Simulation summary

When hexagonal LaRh2Zn3 [No. 191] (+1% uniaxial strain along [1-100]) is calculated with HSE06, the electronic density of states near the Fermi level (within about 0.2 eV) is 0.505 states/eV per atom, the energy relative to the unstrained structure is 0.306 meV per atom and the σ (uniaxial, tension positive) is 0.636 GPa. When face-centered cubic iridium is calculated with vdW-DF-cx, the electronic density of states near the Fermi level (within about 0.2 eV) is 0.927 states/eV per atom, the average band velocity magnitude at E_F is 7.803 10⁵ m/s, the Drude ħω_p (rms average over x, y and z) is 10.58 eV and the direction-averaged ρλ is 3.708 10⁻¹⁶ Ω m². In the lab, Ir (Fm-3m) shows a product of resistivity and mean free path of 3.8 10⁻¹⁶ Ω m² (film, 295 K, by Fuchs' model, Fuchs-Sondheimer fit of resistivity against thickness). We ran PBEsol on orthorhombic LaRuSi2 [No. 63] and found that its electronic density of states near the Fermi level (within about 0.2 eV) is 0.741 states/eV per atom. When hexagonal Ru9Pt [No. 187] (at 5 GPa) is calculated with LAK, the electronic density of states near the Fermi level (within about 0.2 eV) is 0.833 states/eV per atom.